Calculated properties

Formula & Symmetry & Case & expt. & Theory & Remark & Result \\
\hline
ordered PtS0.5Se1.5 & Cm & 2D slab, 1 layer & - & rev-vdW-DF2 & - & cleavage energy 0.4 J/m2 \\
potassium tin chloride (KSn2Cl5) & I4/mcm & - & - & r2SCAN+rVV10 & - & density 3.50 g/cm³; energy above competing phases -15 meV/atom; cohesive energy 3.32 eV/atom \\
delafossite AgInO2 & - & +1% biaxial strain in the (0001) plane, other dimensions held & - & DFT (PBEsol) & doubtful: the gap is so narrow that the bands may be inverted & hole mass (harmonic mean over directions) 0.893 m_e \\
AuVS2 & R3m & - & - & r2SCAN meta-GGA & - & energy of formation -0.8 eV/atom \\
ordered W0.5Mo0.5S0.5Se1.5 & Cm & 2D slab, 2 layers & - & r2SCAN+rVV10 & - & calculated smallest direct gap 1.433 eV \\
KLaO2 & R-3m & - & - & r2SCAN meta-GGA & - & net moment 0.0 μB/atom \\
potassium lutetium fluoride (KLu2F7) & Cmmm & - & - & r2SCAN meta-GGA & - & energy of formation -4.1 eV/atom \\
zirconium tungsten carbide (ZrWC) & P3m1 & - & - & r2SCAN meta-GGA & - & lowest optical phonon at the zone centre (negative if imaginary) 133.7 cm⁻¹ \\
silver palladium bromide (Ag2PdBr6) & C2 & - & - & r2SCAN meta-GGA & - & density 5.28 g/cm³; cohesive energy 2.36 eV/atom \\
sodium silver oxide (NaAg3O2) & Ibam & - & - & Boltzmann equation in r2SCAN & - & mean lattice thermal conductivity at 300 K by the Boltzmann equation in r2SCAN 2.20 W/(m K) \\
Lu4BiO4Br & Imma & - & - & r2SCAN meta-GGA & - & calculated band gap 1.4 eV \\
ordered Si0.125Ge0.875 & Amm2 & -1% uniaxial strain along [010] & - & Tersoff (force field) & - & lowest optical phonon at the zone centre (negative if imaginary) 109.6 cm⁻¹ \\
B2NP & P-4m2 & +3% uniaxial strain along [001] & - & DFT (PBE) & - & calculated smallest direct gap 0.591 eV \\
intermetallic Y2Au2Tl & P4/mbm & - & - & r2SCAN meta-GGA & - & net moment 0.0 μB/atom \\
Zr6BSe3 & P6322 & - & - & DFT (PBE) & - & energy of formation -0.9 eV/atom \\
SnGeSe2 & P4mm & - & - & rev-vdW-DF2 & - & volume 26 Å³/atom \\
ZrNBr & Pmmn & - & - & r2SCAN+D4 & - & calculated excess of a free layer's least direct gap over its band gap 0.00 eV; depth of a free layer's highest filled level below the vacuum's 6.73 eV; step in the vacuum level across a free layer 0.00 eV; calculated excess of a free layer's band gap over the crystal's 0.02 eV; net moment of a free layer 0 μB per nm² \\
CaNiZnSi & Cmcm & - & - & DFT (PBEsol) & - & energy of formation -0.5 eV/atom \\
WTa3S3Se5 & Pm & - & - & DFT-LDA & - & density of states within about 0.4 eV of the Fermi level 0.513 states/eV per atom \\
pre-perovskite PbTiO3 & I4/m & - & volume 14.65 Å³/atom (293 K, diffraction) & DFT (PBE) & - & volume 15 Å³/atom \\
ordered W0.5Mo0.5Se2 & P-6m2 & - & - & HSE06 hybrid DFT & or more & hole mass in HSE06, in the heaviest direction 50 mₑ \\
TiWTaAl & F-43m & on the lattice of TiWMoAl & - & r2SCAN meta-GGA & without LO-TO splitting & top optical phonon 347 cm-1 \\
thorium tungsten boride (ThWB2) & Pnma & - & - & r2SCAN, from the Fermi surface & - & mean plasma frequency 1.77 eV \\
NaAuS & Cmcm & - & - & HSE06 hybrid DFT & - & calculated least direct gap 3.22 eV \\
NiFe2TcO6 & R3 & - & - & r2SCAN+U & - & density 5.86 g/cm³; energy above competing phases 32 meV/atom \\
vanadium technetium silicide (V2TcSi) & F-43m & - & - & r2SCAN meta-GGA & - & density 7.14 g/cm³; energy above competing phases 139 meV/atom; cohesive energy 5.59 eV/atom; states at Fermi level 0.55 per eV per atom \\
cubic GaP & - & at 1 GPa & GaP (F-43m): thermal conductivity 0.77 W/(cm K) (300 K, n-type) & PET-MAD-S 1.6 (machine-learned potential) & - & mean lattice thermal conductivity at 300 K 105.2 W/(m K); mean lattice thermal conductivity at 300 K with a single isotope of each element 116.4 W/(m K) \\
intermetallic Ag2CuAl & I-4m2 & - & - & r2SCAN meta-GGA & - & density of states within about 0.2 eV of the Fermi level 0.300 states/eV per atom; mean Fermi velocity 10.74 10⁵ m/s; elastic constant C11 120.4 GPa; elastic constant C12 135.4 GPa; elastic constant C13 105.0 GPa; elastic constant C33 156.9 GPa \\
calcium lead oxide (CaPbO3) & Cmcm & - & - & r2SCAN meta-GGA & - & energy of formation -1.9 eV/atom \\
tin silicide (SnSi5) & P-3m1 & P-for-Si substitution (P(Si)) (site 3 of 5), 2.5% P & - & rev-vdW-DF2 & - & density of states within about 0.4 eV of the Fermi level 0.114 states/eV per atom \\
rutile-type ZnF2 & - & - & band gap 7.0 eV & GW (G₀W₀@PBEsol) & - & calculated smallest direct gap 7.128 eV \\
Cr2CCl2 & R-3m & - & - & r2SCAN+rVV10 & - & density 4.23 g/cm³; energy above competing phases 5 meV/atom; cohesive energy 4.44 eV/atom \\